Computed values

Compound, Space group, System, Method, Remark, Result, experiment
orthorhombic Ca₂MgSn₅, "Pbam, No. 55", -, r²SCAN, -, main component V_zz of the EFG tensor at Ca -0.16 ×10²¹ V/m²; EFG asymmetry parameter η at the Ca site 0.17; magnitude of C_Q(Ca) 0.155 MHz; maximum calcium nuclear quadrupole resonance (NQR) frequency 0.033 MHz; main component V_zz of the EFG tensor at Mg 0.20 ×10²¹ V/m²; EFG asymmetry parameter η at the Mg site 0.29, -
IrP₃ (100) deposited on LaOCl (001), -, -, r2SCAN+rVV10 with HSE06 band edges, -, valence-band offset (IrP₃ minus LaOCl) 2.89 eV; conduction-band offset (IrP₃ minus LaOCl) -2.01 eV, -
tetragonal FrTcF₈, "P4/nmm, No. 129", -, r²SCAN, -, average atomic basin volume of francium from Bader analysis 39.1 Å3; average atomic basin volume of technetium from Bader analysis 7.4 Å3; average atomic basin volume of fluorine from Bader analysis 14.6 Å3, -
triclinic Cs₂LiNbS₄, "P-1, No. 2", electrons, HSE06 + spin-orbit coupling, -, 300 K Seebeck coefficient when doped to 1e+18 carriers per cubic centimeter -600 uV/K; 300 K Seebeck coefficient when doped to 1e+19 carriers per cubic centimeter -403 uV/K; 300 K Seebeck coefficient when doped to 1e+20 carriers per cubic centimeter -217 uV/K; 300 K Seebeck coefficient when doped to 1e+21 carriers per cubic centimeter -84 uV/K, -
trigonal K₃Lu₃SeS₅, "P31m, No. 157", -, CAM-B3LYP, -, V/N 26.1 Å3/atom, -
trigonal BaSrPd₂P₂, "P-3m1, No. 164", -, r²SCAN, -, σ_abs/V for a small spherical nanoparticle in water at λ = 400–700 nm 34 μm²/μm³; σ_abs/V for a small spherical nanoparticle in water at λ = 700–1350 nm 5.3 μm²/μm³, -
perovskite GdScO₃, -, -, PBEsol, -, wavenumber ν̃ of the most intense IR line 331 cm^-1; maximum IR mode intensity 664 km/mol; IR intensity summed over all modes 5428 km/mol; frequency of the highest polar LO mode 664 cm^-1, -
tetragonal CsRbCa₂Sb₂, "P4mm, No. 99", -, vdW-DF3-opt1, -, electron band mass 0.22 m₀, -
cubic ScNi₄Au, "F-43m, No. 216", "neutral Ni on the Au site, supercell of 24 atoms", PBEsol, -, DOS within ~0.4 eV of E_F 1.233 states/eV per atom; spin polarization near the Fermi level -7.50 %; total magnetic moment per cell 1.042 μB; max. atomic spin moment m_s 0.263 μB, -
tetragonal Ti₂Co₂Pt, "P4/mbm, No. 127", -, r²SCAN, -, titanium 3d occupation number per atom 2.9; occupied Ti 3d band center relative to the Fermi level -2.19 eV; cobalt 3d occupation number per atom 7.9; occupied Co 3d band center relative to the Fermi level -2.13 eV; platinum 5d occupation number per atom 8.9; occupied Pt 5d band center relative to the Fermi level -3.77 eV, -
YNiSi3, Cmmm, -, r²SCAN, -, main component V_zz of the EFG tensor at Y 1.91 ×10²¹ V/m²; EFG asymmetry parameter η at the Y site 0.61; main component V_zz of the EFG tensor at Ni -2.57 ×10²¹ V/m²; EFG asymmetry parameter η at the Ni site 0.15; magnitude of C_Q(Ni) 10.1 MHz; maximum nickel nuclear quadrupole resonance (NQR) frequency 5.05 MHz, -
monoclinic LaAsP₄, "P2₁/m, No. 11", -, r²SCAN, -, compression modulus 60 GPa, -
Ba4InSbO8, Cmmm, holes, r2SCAN + spin-orbit coupling, -, highest power factor normalised by the relaxation time at 300 K 18 ×10¹⁰ W/(m K² s); highest power factor normalised by the relaxation time at 600 K 24 ×10¹⁰ W/(m K² s); highest power factor normalised by the relaxation time at 900 K 27 ×10¹⁰ W/(m K² s), -
monoclinic Ta₂O₅, "C2/m, No. 12", -, r2SCAN+rVV10, -, computed bandgap 2.82 eV, Ta2O5 (phase not stated): band gap 3.9 eV
trigonal Bi₃PoCl₇, "P3m1, No. 156", -, r2SCAN+rVV10, -, DOS-weighted average of E − E_VBM over occupied Cl 3p states -2.45 eV, -
tetragonal CsPb2Cl5, I4/mcm, -, r2SCAN+rVV10 and r2SCAN, -, wavenumber ν̃ of the most intense IR line 86 cm^-1; maximum IR mode intensity 736 km/mol; IR intensity summed over all modes 1486 km/mol; frequency of the highest polar LO mode 221 cm^-1, -
orthorhombic ZnInGaO₄, "Cmcm, No. 63", -, r2SCAN with HSE06 band edges, -, Fermi-level limit for hole doping measured upward from the top of the valence band 1.41 eV; E_C − E_F at the n-type dopability limit -0.74 eV, -
spinel CoCr₂O₄, -, -, Boltzmann equation in the hybrid HSE06, without scattering by spins, "anisotropy factor κ_lat(max)/κ_lat(min) at T = 300 K from the BTE with the HSE06 hybrid functional 1.00; smallest principal value of the HSE06 BTE lattice thermal conductivity tensor at 300 K 54.60 W/m-K; HSE06 lattice thermal conductivity κ_lat at 300 K, averaged over x, y and z 54.6 W/m-K", -
cubic AuCaBi, -, -, PBEsol+SOC, -, V/N 26.8 Å3/atom, volume 26.80 Å³/atom (diffraction)
cubic VMnAl₂, "F-43m, No. 216", -, r²SCAN, -, avg. spin mag. moment per V (own + induced) 2.3 μB; avg. spin mag. moment per Mn (own + induced) 2.55 μB, -
SrHfGeO5, C2/c, -, r2SCAN shifted to the HSE06 gap, -, refractive index n for 589 nm light polarised nearly normal to the b–c plane 1.81; refractive index n_b at 589 nm 1.85; principal refractive index at 589 nm (axis inclined 6° to c) 1.88, -
HfZrO₄, "Pc, No. 7", "Ti-on-Hf substitution paired with a Sc-on-Hf substitution, ordered arrangement of the alloy atoms", HSE06, -, (0/−1) acceptor level above the valence band 0.77 eV; (0/−1) acceptor level below the conduction band 4.81 eV; (−1/−2) double acceptor level above the valence band 3.90 eV; (−1/−2) double acceptor level below the conduction band 1.69 eV; (−2/−3) triple acceptor level above the valence band 5.22 eV; (−2/−3) triple acceptor level below the conduction band 0.36 eV, -
tetragonal Hf₂CuIn, "I4/mmm, No. 139", -, r²SCAN, -, shortest Hf–Cu distance 2.74 Å; shortest Cu–In distance 2.76 Å; shortest Hf–In distance 3.12 Å, -
rhombohedral CoAlGe₂Te₆, "R3, No. 146", -, r2SCAN+rVV10, -, volumetric mass density 5.99 g/cm3; energy relative to the most stable decomposition products 25 meV/atom; cohesive energy 3.38 eV/atom, -
SbCl2F, P21/c, -, HSE06, -, computed bandgap 4.67 eV, -
tetragonal Sr₂Cu₄Ga₃Al, "P-4m2, No. 115", -, r²SCAN, -, interband part of Im ε(ω) at a photon energy of 0.5 eV 80; interband part of Im ε(ω) at a photon energy of 0.75 eV 33; interband part of Im ε(ω) at a photon energy of 1 eV 30; interband part of Im ε(ω) at a photon energy of 1.25 eV 26; interband part of Im ε(ω) at a photon energy of 1.5 eV 23; interband part of Im ε(ω) at a photon energy of 2 eV 14, -
MgBe2Zn2Se5, R3m, -, GW (G₀W₀@r2SCAN), -, computed min. direct gap 3.467 eV, -
alpha-BaCu₂Se₂, -, "Ba on the Cu site, 4c site (0.06, 0.25, 0.89), most favorable growth conditions for this defect", r2SCAN with HSE06 band edges, further charges may be stable, "formation energy (charge +1, Fermi level at VBM) 3.64 eV; formation energy (charge 0, Fermi level at VBM) 5.32 eV", -
beta-BaHfP₂O₈, -, -, MACE-MPA-0+D3(BJ) (machine-learned potential), -, elastic tensor component C44 42.22 GPa; Poisson's ratio (Voigt–Reuss–Hill average) 0.262; polycrystalline P-wave velocity 5.117 km/s; polycrystalline shear wave velocity 2.906 km/s; θ_D from the mean sound velocity 387.9 K, -
monoclinic V₃SnSb₂, "P2₁/m, No. 11", (111) face, r²SCAN, -, vacuum work function 4.40 eV, -
orthorhombic Hf₆NbIn₅, "Cmmm, No. 65", -, r²SCAN, -, mean net atomic charge of Hf from Bader analysis 0.79 e; mean net atomic charge of Nb from Bader analysis -0.33 e; mean net atomic charge of In from Bader analysis -0.88 e, -
SrP, Fm-3m, -, LDA, doubtful: it includes the strain energy of another functional's geometry, E_f -0.67 eV/atom, -